Computed values

With HSE06+D3, we obtain for zirconium diselenide [P-3m1] a calculated bandgap of 0.5 eV. In experiments on it, the band gap is 1.12 eV (single crystal, optical absorption).

Calculations on Zn migration by the interstitial mechanism in Si2N2O (orthorhombic, charge 0) with r2SCAN (remark: this method missed its lab check) yield a migration barrier along [0 0 1] of 0.47 eV.

With PBE0, we obtain for K3Ta2AsSe11 [Cc] a calculated minimum direct energy gap of 2.79 eV.

With rVV10, we obtain for hcp Zn [P63/mmc] a C66 of 60.7 GPa. Experimentally, it has a C66 of 63.6 GPa (single crystal, 295 K, ultrasonic pulse).

Calculations on a neutral vacancy on the Ba sublattice in Ba3YB9O18 [P6_3/m] (lattice site 2a (0 0 0.25), μ_Ba at the Ba-rich limit) with r2SCAN yield an energy of formation with atoms fixed at their unrelaxed positions of 12.60 eV and a change in total magnetic moment of 1.9 μ_B.

Calculations on nickel(10-11) [P6_3/mmc] (half a plane of Ni termination above Ni and Ni) with r2SCAN yield a Ni surface-atom displacement along the outward normal, referenced to the slab center of -0.15 Å.

With HSE06, we obtain for Aurivillius-phase barium bismuth tantalate(101) [I4/mmm] (half a plane of O termination above TaO, O and O, from the bulk band edges) a surface EA of 3.4 eV.

With r2SCAN with spin–orbit coupling, we obtain for CoPd4Pt5 [P4/mmm] a magnetocrystalline anisotropy constant of 3.76 MJ/m³, a magnetocrystalline anisotropy (MCA) of 3.5 meV per magnetic atom, a magnetocrystalline anisotropy field μ₀H_A of 24 T, a κ (magnetic hardness) of 5.51, a theoretical maximum energy product of 31 kJ/m³ and a spin part of the magnetisation of 0.39 T.